Simulation summary

β-Ag2MoO4 was studied in a learned potential, harmonic, at constant volume, on a structure that the potential relaxed and DFT didn't, where its MLIP harmonic C_V(298 K) equals 142.1 J/(mol K). As measured, Ag2MoO4 (Fd-3m) has a heat capacity of 146.2 J/(mol K) (298.15 K, low-temperature calorimetry).
Within PBEsol+DMFT, the titanium niobium selenide TiNbSe4 [P2/m] is found to have an electronic specific heat coefficient C_el/T of 7.794 mJ/(mol K²).
Within r2SCAN, ordered V2Ga0.5Al0.5 [P4/mmm] is found to have a cohesive energy (E_coh) of 4.42 eV atom⁻¹, a D(E_F) of 1.05 per eV per atom, a γ_band of 7.41 mJ/(mol K²) and a mass per unit volume of 5.92 g cm⁻³.
Within r2SCAN, the Y-Co-Bi compound Y12Co6Bi [Im-3] is found to have an E_above_hull of 13 meV atom⁻¹, a cohesive energy (E_coh) of 4.41 eV atom⁻¹, a D(E_F) of 0.53 per eV per atom, a γ_band of 23.8 mJ/(mol K²), a mass per unit volume of 5.82 g cm⁻³ and an energy of formation including the spin-orbit interaction of -0.192 eV atom⁻¹.
the Sc-Mg-Ga compound Sc3MgGa [Cmcm] was studied in r2SCAN, where its E_above_hull equals 48 meV atom⁻¹, its cohesive energy (E_coh) equals 3.62 eV atom⁻¹, its D(E_F) equals 0.69 per eV per atom, its γ_band equals 8.10 mJ/(mol K²) and its mass per unit volume equals 3.56 g cm⁻³.
Within r2SCAN, the Y-Sc-In compound Y2Sc3In4 [Pnma] is found to have an E_above_hull of 0.0 meV atom⁻¹, a cohesive energy (E_coh) of 3.90 eV atom⁻¹, a D(E_F) of 0.70 per eV per atom, a γ_band of 14.94 mJ/(mol K²) and a mass per unit volume of 5.57 g cm⁻³.
Within PET-OMAD-S (machine-learned potential), Ga5P3As2 [I-4m2] is found to have a lowest optical phonon frequency at Γ (imaginary shown as negative) of 61.37 cm^-1, an orientation-averaged linear thermal expansion coefficient α_L(300 K) of 4.021 ppm/°C, a mode-averaged Grüneisen parameter at T = 300 K of 0.493, a constant-pressure heat capacity at 300 K of 225.7 J/(mol K) and an absolute entropy at 298.15 K of 304.7 J/(mol K).
the Pt-Ni compound PtNi7 [Cmmm] was studied in PBEsol+DMFT, where its electronic specific heat coefficient C_el/T equals 122.00 mJ/(mol K²).
Within r2SCAN, Zr3AlC2 MAX phase is found to have a phonon entropy S_ph(50 K) of 7.2 J/(mol K), a phonon entropy S_ph(100 K) of 32.4 J/(mol K), a phonon entropy S_ph(200 K) of 86.4 J/(mol K), a phonon entropy S_ph(298 K) of 130.2 J/(mol K), a phonon entropy S_ph(600 K) of 223.2 J/(mol K) and a phonon entropy S_ph(1000 K) of 296.4 J/(mol K).
Within r2SCAN, the Ir-Ti-Al compound Ir2TiAl [I4/mmm] is found to have a phonon entropy S_ph(50 K) of 11.6 J/(mol K), a phonon entropy S_ph(100 K) of 38.0 J/(mol K), a phonon entropy S_ph(200 K) of 86.4 J/(mol K), a phonon entropy S_ph(298 K) of 121.2 J/(mol K), a phonon entropy S_ph(600 K) of 187.6 J/(mol K) and a phonon entropy S_ph(1000 K) of 238.0 J/(mol K).
the indium aluminum selenide In2AlSe4 [I-42m] was studied in r²SCAN+rVV10, where its E_above_hull equals 101 meV atom⁻¹, its cohesive energy (E_coh) equals 3.53 eV atom⁻¹, its D(E_F) equals 0.34 per eV per atom, its γ_band equals 5.67 mJ/(mol K²) and its mass per unit volume equals 4.79 g cm⁻³.
Au2Pd2SnSb [I4mm] was studied in PBEsol+DMFT, where its electronic specific heat coefficient C_el/T equals 6.228 mJ/(mol K²).
Within r2SCAN, CaScAlSiO6 [C2] is found to have a C_V,m at 50 K of 15 J/(mol K), a C_V,m at 100 K of 58 J/(mol K), a C_V,m at 200 K of 129 J/(mol K), a C_V,m at 298 K of 171 J/(mol K), a C_V,m at 600 K of 222 J/(mol K) and a C_V,m at 1000 K of 238 J/(mol K).
MoSeS [P-3m1] was studied in r²SCAN+rVV10, where its C_V,m at 50 K equals 10.5 J/(mol K), its C_V,m at 100 K equals 31.5 J/(mol K), its C_V,m at 200 K equals 56.7 J/(mol K), its C_V,m at 298 K equals 65.7 J/(mol K), its C_V,m at 600 K equals 72.3 J/(mol K) and its C_V,m at 1000 K equals 73.8 J/(mol K).
the potassium erbium tungsten oxide KErW2O8 [C2/c] was studied in r2SCAN, where its C_V,m at 50 K equals 44 J/(mol K), its C_V,m at 100 K equals 107 J/(mol K), its C_V,m at 200 K equals 184 J/(mol K), its C_V,m at 298 K equals 226 J/(mol K), its C_V,m at 600 K equals 274 J/(mol K) and its C_V,m at 1000 K equals 289 J/(mol K).
the Ca-Ag-Sn compound CaAg6Sn2 [P4/mmm] was studied in r2SCAN, where its E_above_hull equals 58 meV atom⁻¹, its cohesive energy (E_coh) equals 3.00 eV atom⁻¹, its D(E_F) equals 0.27 per eV per atom, its γ_band equals 5.76 mJ/(mol K²), its mass per unit volume equals 7.94 g cm⁻³ and its energy of formation including the spin-orbit interaction equals -0.130 eV atom⁻¹.
the Sc-Pt-Ga compound Sc2PtGa [P21/m] was studied in r2SCAN, where its E_above_hull equals 0.0 meV atom⁻¹, its cohesive energy (E_coh) equals 5.18 eV atom⁻¹, its D(E_F) equals 0.42 per eV per atom, its γ_band equals 4.00 mJ/(mol K²), its mass per unit volume equals 7.85 g cm⁻³ and its energy of formation including the spin-orbit interaction equals -1.032 eV atom⁻¹.
Within PBEsol+DMFT, the Ti-Ru-Fe-Al compound TiRuFeAl [F-43m] is found to have an electronic specific heat coefficient C_el/T of 16.696 mJ/(mol K²).
Within r²SCAN+rVV10, the zinc gallium tin antimonide ZnGaSnSb3 [Imm2] is found to have an E_above_hull of 32 meV atom⁻¹, a cohesive energy (E_coh) of 2.85 eV atom⁻¹, a D(E_F) of 0.003 per eV per atom, a γ_band of 0.042 mJ/(mol K²), a mass per unit volume of 5.66 g cm⁻³ and an energy of formation including the spin-orbit interaction of -0.092 eV atom⁻¹.
PdSnSe2 [Pmn21] was studied in r2SCAN, where its E_above_hull equals 39 meV atom⁻¹, its cohesive energy (E_coh) equals 3.52 eV atom⁻¹, its D(E_F) equals 0.23 per eV per atom, its γ_band equals 2.20 mJ/(mol K²), its mass per unit volume equals 7.21 g cm⁻³ and its energy of formation including the spin-orbit interaction equals -0.408 eV atom⁻¹.
Within PBEsol+DMFT, FeN2 [Pnnm] (remark: doubtful: differences from other cells or methods may come from unequal k-meshes, smearings or other settings) is found to have an electronic specific heat coefficient C_el/T of 15.165 mJ/(mol K²).
Ta5NbC4 [P4/m] (at 1.5 GPa) was studied in PBEsol+DMFT, where its electronic specific heat coefficient C_el/T equals 10.87 mJ/(mol K²).
Within r²SCAN+rVV10, Ba2GaBiAs [P21/m] is found to have an E_above_hull of 68 meV atom⁻¹, a cohesive energy (E_coh) of 3.60 eV atom⁻¹, a D(E_F) of 0.43 per eV per atom, a γ_band of 5.15 mJ/(mol K²), a mass per unit volume of 5.86 g cm⁻³ and an energy of formation including the spin-orbit interaction of -0.976 eV atom⁻¹.
Within r2SCAN, the Mn-Co-Al compound Mn2Co2Al7 [C2/m] is found to have an E_above_hull of 78 meV atom⁻¹, a cohesive energy (E_coh) of 4.03 eV atom⁻¹, a D(E_F) of 0.25 per eV per atom, a γ_band of 6.5 mJ/(mol K²) and a mass per unit volume of 4.61 g cm⁻³.
Within r²SCAN+rVV10, melt-quenched amorphous germanium-selenium-sulfur (26 at.% Ge, 61 at.% Se and 13 at.% S) (remark: a learned potential made the glass) is found to have a phonon entropy at 300 K of 4.65 k_B per atom and a zero-point energy of 30.9 meV atom⁻¹.
Within r2SCAN, the strontium plutonium nickel phosphide SrPuNi2P2 [P-3m1] is found to have an E_above_hull of 14 meV atom⁻¹, a cohesive energy (E_coh) of 4.57 eV atom⁻¹, a D(E_F) of 0.81 per eV per atom, a γ_band of 11.52 mJ/(mol K²), a mass per unit volume of 7.65 g cm⁻³ and an energy of formation including the spin-orbit interaction of -1.064 eV atom⁻¹.
Within r2SCAN, the W-Fe-Pd compound WFePd4 [P4/mmm] is found to have an E_above_hull of 35 meV atom⁻¹, a cohesive energy (E_coh) of 4.93 eV atom⁻¹, a D(E_F) of 0.59 per eV per atom, a γ_band of 8.34 mJ/(mol K²), a mass per unit volume of 12.62 g cm⁻³ and an energy of formation including the spin-orbit interaction of -0.086 eV atom⁻¹.
Within r2SCAN, the strontium zinc oxide SrZnO2 [R-3m] is found to have a phonon entropy S_ph(50 K) of 12.0 J/(mol K), a phonon entropy S_ph(100 K) of 36.8 J/(mol K), a phonon entropy S_ph(200 K) of 79.6 J/(mol K), a phonon entropy S_ph(298 K) of 110.8 J/(mol K), a phonon entropy S_ph(600 K) of 173.6 J/(mol K) and a phonon entropy S_ph(1000 K) of 222.8 J/(mol K).
Within r2SCAN, ScMgRhGa [F-43m] is found to have an E_above_hull of 114 meV atom⁻¹, a cohesive energy (E_coh) of 4.12 eV atom⁻¹, a D(E_F) of 0.48 per eV per atom, a γ_band of 4.48 mJ/(mol K²) and a mass per unit volume of 6.00 g cm⁻³.
Within r2SCAN, the Sc-Ru-Al compound Sc5RuAl2 [Pbam] is found to have an E_above_hull of 37 meV atom⁻¹, a cohesive energy (E_coh) of 4.63 eV atom⁻¹, a D(E_F) of 0.66 per eV per atom, a γ_band of 12.40 mJ/(mol K²) and a mass per unit volume of 3.93 g cm⁻³.
melt-quenched amorphous Zn/Ge-doped TeO2 (18 cation % Zn and 5 cation % Ge) was studied in r²SCAN+rVV10 (remark: a learned potential made the glass), where its phonon entropy at 300 K equals 2.92 k_B per atom and its zero-point energy equals 61.4 meV atom⁻¹.
Within r2SCAN, the Ca-Ni-Cu-Ga compound Ca2NiCu4Ga3 [P-4m2] is found to have an E_above_hull of 97 meV atom⁻¹, a cohesive energy (E_coh) of 3.54 eV atom⁻¹, a D(E_F) of 0.47 per eV per atom, a γ_band of 11.0 mJ/(mol K²) and a mass per unit volume of 5.96 g cm⁻³.